Simulation summary

1. LuBiO3 (space group Pnma), interstitial O, in the growth that favours it most: r²SCAN with HSE06 band edges (remark: further charges may be stable) formation energy ΔE_f with the Fermi level at the center of the bandgap 0.05 eV
2. Cu4HfPt (space group F-43m, cubic): r2SCAN meta-GGA wavelength of the reflectance dip 740 nm, reflectivity at the dip wavelength 22 %
3. RhSbSe4 (space group C2/m): r²SCAN+rVV10 elastic tensor component C11 35.7 GPa, elastic tensor component C12 16.4 GPa, elastic tensor component C13 18.8 GPa, elastic tensor component C22 136 GPa, elastic tensor component C23 38.0 GPa, elastic tensor component C33 141 GPa
4. cementite-type tricobalt carbide: r2SCAN meta-GGA rigidity modulus 70.0 GPa, modulus of elasticity 192 GPa, Poisson's ratio (μ) 0.37, density 8.69 g/cm^3, bulk modulus of elasticity 247 GPa, universal elastic anisotropy (A_U) 6.2; vs lab value: density 8.07 g/cm³ (X-ray density), bulk modulus 237 GPa (synchrotron XRD in a diamond anvil cell)
5. Ba3In2P4 (space group C2/c, monoclinic), Cr_In: r²SCAN+rVV10 with HSE06 band edges zero-phonon line for hole capture in charge state -1 0.96 eV, reorganization energy for hole capture by the q = -1 defect 0.34 eV, mean phonon energy E_ph for capture of a hole by the -1 charge state 26 meV, lower limit on the Huang–Rhys factor for hole capture by a center of charge -1 13.1, classical activation barrier to radiationless hole capture at a centre of charge -1 0.28 eV, PL band maximum ħω_max for radiative capture of a VBM hole in charge state -1 0.62 eV
6. InPdPt2Zn2Zr3 (space group Amm2, orthorhombic): r2SCAN meta-GGA average Bader volume per Zr atom 14.1 Å³, average Bader volume per Pd atom 20.5 Å³, average Bader volume per Pt atom 25.1 Å³, average Bader volume per Zn atom 15.0 Å³, average Bader volume per In atom 19.7 Å³
7. Hf3TiIr4 (space group Imm2): PET-OMat-S (machine-learned potential) transverse wave speed c_T in a polycrystalline solid 1.661 km/s, Θ_D (elastic) 217.4 K
8. largely disordered Zn on amorphous HfO2 with 4.5 O/nm² between them: r²SCAN with HSE06 band edges (remark: a learned potential made the glass; doubtful) Schottky barrier height for holes 3.571 eV
9. VB (space group Pnma): r2SCAN meta-GGA lowest zone-centre optic mode frequency (negative when imaginary) 272.1 cm⁻¹
10. Ga2Al5As7 (space group R3m): DFT (PBEsol) (remark: doubtful) mean high-frequency relative permittivity 10.62, average κ_L at 300 K 34.10 W/mK, lattice thermal conductivity perpendicular to the c axis at 300 K 38.47 W/mK, lattice contribution to the c-axis thermal conductivity at 300 K 25.37 W/mK, average lattice thermal conductivity of the isotopically pure crystal at 300 K 34.33 W/mK, polarization-averaged long-wavelength refractive index 3.259
11. YF3 (space group P-3c1), electrons: r²SCAN + SOC (remark: The electrons are so heavy that they may hop rather than move in bands, which the calculation assumes) maximum power factor divided by relaxation time at 300 K 15 ×10¹⁰ W/(m K² s), maximum power factor divided by relaxation time at 600 K 16 ×10¹⁰ W/(m K² s), maximum power factor divided by relaxation time at 900 K 15 ×10¹⁰ W/(m K² s)
12. GeO14Pt3Sc4 (space group R-3m, rhombohedral): r2SCAN meta-GGA density 7.49 g/cm^3, E_hull (compound itself excluded from the hull) 10 meV per atom, E_coh per atom 5.79 eV/atom